Calculated properties

We ran r²SCAN on Y3Ni2 in Cmmm, no. 65 and found that its orbital-resolved DOS at EF for Y 4d (eV⁻¹ per Y atom) is 0.89 and its orbital-resolved DOS at EF for Ni 3d (eV⁻¹ per Ni atom) is 0.28. We ran r²SCAN on NaEuO2 in C2/c and found that its degree of transport spin polarisation is 100 %. When Pd2AgAu9 in P4/mmm, no. 123 is calculated with r²SCAN (remark: metallic, and in good metals electrons carry most of the heat), the ratio of bulk to shear moduli (K/G) is 6.50, the longitudinal wave speed cL is 3.29 km/s, the transverse acoustic velocity is 1.17 km/s, the average acoustic velocity is 1.33 km/s, the characteristic Debye temperature Θ is 154 K and the κL,min is 0.47 W/(m K). When SrMn2Co2Al2Sn2 in P4mm is calculated with r²SCAN (remark: not an altermagnet), the spin polarisation of the current along its most favourable direction is 0.00 %, the maximum altermagnetic spin splitting is 0.00 eV and the average altermagnetic spin splitting is 0.000 eV. When Sr2Mg5Zn12 in R-3m is calculated with r²SCAN, the ΔHf is -0.14 eV per atom. When a thin film exposing the (110) face of Hf2Pt3Pd (approximately 7 Å thick, with Rh on the outermost Pd sites) is calculated with r²SCAN, the vacuum work function is 4.56 eV. We ran r²SCAN+rVV10 on Mn2HfSe6 in C2/m and found that its abs(CQ) for Hf is 531 MHz and its highest pure quadrupole resonance frequency of hafnium is 113 MHz. When wurtz-kesterite Li2ZnSnS4 is calculated with HSE06@PBE, the calculated direct band gap is 3.333 eV. In the lab, it shows a band gap of 2.87 eV (powder, diffuse reflectance). When a neutral oxygen interstitial in SrPd2ZnGa in I-4m2, no. 119 (25-atom cell, μi = μi(pure element)) is calculated with LDA (remark: doubtful: it includes the strain energy of another functional's geometry), the formation energy E_f is -3.21 eV. When BaLaS2 in P63/mmc is calculated with r²SCAN+rVV10, the energy width ΔE of the hyperbolic window is 0.00 eV and the mean imaginary part of the interband dielectric function from 800 to 2500 nm is 5.5. We ran r²SCAN on ordered SnAs0.5P0.5 in R-3m, no. 166 and found that its Vzz(Sn) is 0.00 ×10²¹ V/m², its Vzz(As) is 1.29 ×10²¹ V/m², its (Vxx − Vyy)/Vzz at the As site is 0.00, its abs(CQ) for As is 9.72 MHz, its highest pure quadrupole resonance frequency of arsenic is 4.86 MHz and its Vzz(P) is -0.57 ×10²¹ V/m². We ran WC on PbSnSeTe in P4mm, no. 99 (remark: doubtful: it includes the strain energy of another functional's geometry) and found that its ΔHf is -0.37 eV per atom. We ran r²SCAN+rVV10 shifted to the HSE06 gap on Cs2NaGaCl6 in P-3m1, no. 164 and found that its n(E ⊥ c) at 589 nm is 1.73 and its refractive index n in the crystallographic c direction at λ = 589 nm is 1.72. We ran r²SCAN+rVV10 on Bi2MgTe4 in R-3m (remark: without LO-TO splitting) and found that its highest-frequency Γ mode without LO–TO splitting is 215 cm⁻¹. We ran LDA on AuSbO4 in C2/c, no. 15 and found that its arithmetic mean of the Voigt and Reuss shear moduli is 23.90 GPa, its polycrystalline Young's modulus (Hill) is 60.21 GPa, its Poisson's ratio (Voigt–Reuss–Hill average) is 0.260, its aggregate compressional wave velocity VP is 3.320 km/s and its transverse wave speed cT in a polycrystalline solid is 1.892 km/s. We ran r²SCAN on Pb5TeO8 in P21/c, no. 14 and found that its hole effective mass along a direction 21° from [101] is 1.7 mₑ, its hole effective mass along a direction 14° from [10−1] is 2.6 mₑ and its hole effective mass along the b axis is 6.4 mₑ.